Simulation summary

GGA-PBEsol run on Mn2InGe (P4/mmm, no. 123) finished: lowest zone-center optical phonon frequency (negative if imaginary) = 85.58 cm^-1
GGA-PBEsol run on 2H-ZnS, [1-100], [0001] shear strain component = +4.5% finished: lowest zone-center optical phonon frequency (negative if imaginary) = 68.72 cm^-1
PET-OMat-S (machine-learned potential) run on TiRuO3 (R-3m, no. 166) finished: lowest zone-center optical phonon frequency (negative if imaginary) = -443.8 cm^-1
GGA-PBEsol run on WZnAl2 (I-4m2), +2% biaxial strain in the (001) plane finished: lowest zone-center optical phonon frequency (negative if imaginary) = 136.7 cm^-1
GGA-PBEsol run on Ta3MoSnP3 (Amm2) finished: lowest zone-center optical phonon frequency (negative if imaginary) = 64.83 cm^-1
MACE-MPA-0 (machine-learned potential) run on Ti4CN2O (P2/m, no. 10) finished: lowest zone-center optical phonon frequency (negative if imaginary) = 169.8 cm^-1
GGA-PBEsol run on gahnite (ZnAl2O4), -3% biaxial strain parallel to (110), zero out-of-plane strain finished: lowest zone-center optical phonon frequency (negative if imaginary) = 195.0 cm^-1, ⟨ε_∞⟩ = 3.417, n_∞ (orientational average) = 1.848; vs expt.: unstrained ZnAl2O4 (gahnite (spinel), Fd-3m): refractive index 1.805 (at 589 nm, natural mineral)
r²SCAN run on NiMoO3 (R-3) finished: lowest zone-center optical phonon frequency (negative if imaginary) = -225.7 cm^-1
r²SCAN+D3(BJ) run on CuBC4N4 (P-43m, no. 215), +2.4% isotropic strain within the (111) plane finished: lowest zone-center optical phonon frequency (negative if imaginary) = 83.69 cm^-1, ⟨ε_∞⟩ = 3.120, n_∞ (orientational average) = 1.766, signed birefringence (n_ε − n_ω) = -0.033
HSE run on PtNi3O6 (R3), +1% biaxial strain in the (0001) plane finished: lowest zone-center optical phonon frequency (negative if imaginary) = 183.6 cm^-1
PET-OMat-S (machine-learned potential) run on Mg3Pt2Sn2 (R-3m, no. 166) finished: lowest zone-center optical phonon frequency (negative if imaginary) = 46.61 cm^-1
GGA-PBEsol run on CaH4O2Br2 (C2/m, no. 12) finished: lowest zone-center optical phonon frequency (negative if imaginary) = 32.10 cm^-1, ⟨ε_∞⟩ = 2.530, n_∞ (orientational average) = 1.591
PET-OMat-S (machine-learned potential) run on HfCoGe2 (P4/nmm, no. 129), +4.5% isotropic strain within the (110) plane finished: lowest zone-center optical phonon frequency (negative if imaginary) = 66.51 cm^-1
HSE run on VNi (P2_1/m, no. 11), -1.6% uniaxial strain parallel to [010] finished: lowest zone-center optical phonon frequency (negative if imaginary) = 130.0 cm^-1
optPBE-vdW run on Pb2CdSnTe4 (P4mm, no. 99) finished: lowest zone-center optical phonon frequency (negative if imaginary) = -34.83 cm^-1
GGA-PBEsol run on Heusler ScCo2Sn, pressurized to 10 GPa finished: lowest zone-center optical phonon frequency (negative if imaginary) = 209.5 cm^-1
MACE-MPA-0 (machine-learned potential) run on LaYCu2Al6 (Amm2, no. 38), at the lattice parameters of LaYCu2In6 finished: lowest zone-center optical phonon frequency (negative if imaginary) = 53.02 cm^-1
SevenNet-l3i5 (machine-learned potential) run on MgCd5Te6 (C222), +1.5% shear strain between [010] and [001] finished: lowest zone-center optical phonon frequency (negative if imaginary) = 28.28 cm^-1
GGA-PBEsol run on CaSbO2Cl (P21/m), -2% biaxial strain in the (001) plane finished: lowest zone-center optical phonon frequency (negative if imaginary) = 90.48 cm^-1, ⟨ε_∞⟩ = 4.110, n_∞ (orientational average) = 2.027
GGA-PBEsol run on CdSnGeZnS4 (Pm, no. 6) finished: lowest zone-center optical phonon frequency (negative if imaginary) = 48.59 cm^-1
r²SCAN run on chalcostibite CuSbS2 (Pnma, no. 62), +1.2% isotropic strain within the (100) plane finished: lowest zone-center optical phonon frequency (negative if imaginary) = 33.32 cm^-1, direction-averaged lattice contribution to the thermal conductivity at 300 K = 2.932 W/(m K), directionally averaged lattice thermal conductivity at 300 K without isotope scattering = 2.940 W/(m K); vs expt.: unstrained CuSbS2 (Pnma): thermal conductivity 1.5 W/(m K) (300 K)
GGA-PBEsol run on K3TeO3F3 (R3, no. 146) finished: lowest zone-center optical phonon frequency (negative if imaginary) = 69.21 cm^-1, ⟨ε_∞⟩ = 2.456, n_∞ (orientational average) = 1.567, signed birefringence (n_ε − n_ω) = -0.018
r²SCAN run on K2CdSiTe4 (I-42m, no. 121) finished: lowest zone-center optical phonon frequency (negative if imaginary) = 45.34 cm^-1, ⟨ε_∞⟩ = 6.024, n_∞ (orientational average) = 2.454
PET-OMAD-S (machine-learned potential) run on TaZnAl2 (P4/mmm, no. 123) finished: lowest zone-center optical phonon frequency (negative if imaginary) = 127.6 cm^-1